Simulation summary

Formula; Space group; System; expt.; Functional; Remark; Result
Ga2Al2TeSe3; P3m1; -; -; r²SCAN+D3(BJ); -; "a 3.833 Å; cell parameter along the c axis 32.85 Å"
MoSi2Ti2; P4/mbm; tungsten substitutional on molybdenum, site fraction 1/6; -; r2SCAN; -; "a 6.513 Å; cell parameter along the c axis 3.474 Å; ⟨d⟩ from the doped site to its 4 NNs 2.563 Å; change in cell volume per atom -0.088 %"
Al2GaInN4; P-42c; germanium substitutional on indium, site fraction 1/4; -; r2SCAN; -; "a 4.546 Å; cell parameter along the c axis 9.028 Å; ⟨d⟩ from the doped site to its 4 NNs 1.937 Å; change in cell volume per atom -1.069 %"
Al5P4As; Cm; -; -; HSE06; -; "a 12.93 Å; b lattice parameter 3.901 Å; cell parameter along the c axis 9.553 Å; calculated density 2.642 g/cm^3; mean nearest-neighbour distance 2.378 Å; ∠(a, c) of the conventional cell 119.5 °"
NaFeO2; Pna21; -; a = 5.672, b = 7.136, c = 5.377 Å (diffraction, on the paper's own axes); PBEsol; -; "a 5.649 Å; b lattice parameter 6.993 Å; cell parameter along the c axis 5.394 Å"
mercurous sulfate; P2/c; -; a = 6.28, b = 4.427, c = 8.367 Å (X-ray diffraction, on the paper's own axes); HSE06; -; "a 6.273 Å; b lattice parameter 4.625 Å; cell parameter along the c axis 8.565 Å; β 92.87 °"
CoCu2Ni3; Pmn2_1; -; -; PBEsol; -; "a 2.460 Å; b lattice parameter 4.290 Å; cell parameter along the c axis 12.16 Å; calculated density 9.370 g/cm^3; mean nearest-neighbour distance 2.435 Å; shortest interatomic distance d_min 2.415 Å"
HoNiSb; F-43m; -; a = 6.29 Å (diffraction); optB86b-vdW; -; a 6.285 Å
Ag2CdO4Si; I-4; -; -; r2SCAN; -; "a 5.850 Å; cell parameter along the c axis 6.242 Å; calculated density 6.533 g/cm^3; mean nearest-neighbour distance 1.915 Å"
triniobium octabromide; R-3m; -; a = 7.08, c = 38.975 Å (β); B3LYP; it relaxed far from the starting structure; "a 7.237 Å; cell parameter along the c axis 64.212 Å"
B2NiV2; Pnnm; -; -; PBE; -; "a 6.857 Å; b lattice parameter 8.896 Å; cell parameter along the c axis 3.105 Å"
Hf2S3Se3V; P1; -; -; rVV10; -; "a 3.621 Å; b lattice parameter 5.947 Å; cell parameter along the c axis 9.609 Å"